## Cr2GeSe4 (space group C2/m)
r2SCAN+rVV10 results
hole effective mass in the heaviest direction: 0.88 mₑ
separation ΔE between the top valence band and the next lower band at the hole band edge: 1.02 eV
closest approach in energy of the next band to the lowest conduction band in the vicinity of the CBM: 0.33 eV
smallest separation ΔE_min to the next band for near-edge hole states: 0.53 eV

## Ru4IrCu3Al6 (space group No. 38)
r2SCAN results
enthalpy of formation: -0.51 eV per atom

## Cu
LDA results
elastic constant C44: 110.5 GPa
direction-averaged ω_p: 9.502 eV
ρ × λ (directional average): 6.341 10⁻¹⁶ Ω m²
ν_H: 0.343
polycrystalline P-wave velocity: 5.497 km s⁻¹
shear sound speed (polycrystalline): 2.689 km s⁻¹
expt.: C44 75.5 GPa (fcc, single crystal, 298 K), plasma energy 9.3 eV (optical constants), Poisson's ratio 0.34 (fcc, 298 K), longitudinal speed of sound 4760 m/s, or 4.76 km/s (298 K, annealed), transverse speed of sound 2325 m/s (fcc)

## GdPdPt2 (space group No. 123)
r2SCAN results
reaction energy for loss of gadolinium as a solid: 3.21 eV per atom

## Ir2Si (space group No. 62)
r2SCAN results
density: 16.98 g/cm^3
formation energy with respect to competing phases: 75 meV/atom
cohesive energy per atom: 6.80 eV per atom
total DOS at the Fermi energy: 0.45 per eV per atom
expt.: density 17.066 g/cm³ (X-ray)

## PbPtO2 (space group Imma)
r2SCAN+rVV10 results
magnetization M: 0.00 μB per atom

## NbICl4 (space group No. 15)
r2SCAN+rVV10 results
remark: without LO-TO splitting
ω_max(Γ): 380 cm^-1

## low cristobalite (SiO2), (001) face, 12.4 Å film
PW91 results
computed E_gap: 4.08 eV
expt.: bulk SiO2 (α-quartz, P3121): band gap 8.9 eV

## Mn2NI (space group No. 166)
r2SCAN results
density: 6.19 g/cm^3
formation energy with respect to competing phases: 334 meV/atom
cohesive energy per atom: 3.42 eV per atom

## NaPd3O6 (space group C2/m)
r2SCAN results
density: 5.19 g/cm^3
cohesive energy per atom: 3.73 eV per atom

## CsGaS2-mC16 (space group No. 15)
r2SCAN+rVV10 results
remark: the crystal is unstable
negative of the reaction energy for O2 uptake: 4.55 eV per molecule

## orthorhombic Sr2Si
r2SCAN+rVV10 results
lowest zone-center optical phonon frequency: 63 cm^-1
highest zone-centre vibrational frequency including the LO shift: 257 cm^-1

## PtS (space group P42/mmc), (101) surface, 15.1 Å film
r2SCAN results
γ_surf: 0.92 J m⁻²

## PbHfS3 (space group No. 161)
r2SCAN+rVV10 results
volume: 23.6 A^3/atom
expt.: PbHfS3 (Pnma): volume 23.40 Å³/atom (diffraction)

## BaFeN2 (space group No. 122)
r2SCAN results
highest magnetic moment on any atom: 2.27 μ_B
saturation magnetization: 0.00 T
magnitude of the spin polarisation of the Fermi-level density of states: 0.0 %
energetic preference for ferromagnetism over the lowest-lying alternative ordering: -308 meV per magnetic atom

## K2NaCuCl6 (space group No. 225)
r2SCAN+rVV10 results
density: 2.56 g/cm^3
formation energy with respect to competing phases: 47 meV/atom
cohesive energy per atom: 3.08 eV per atom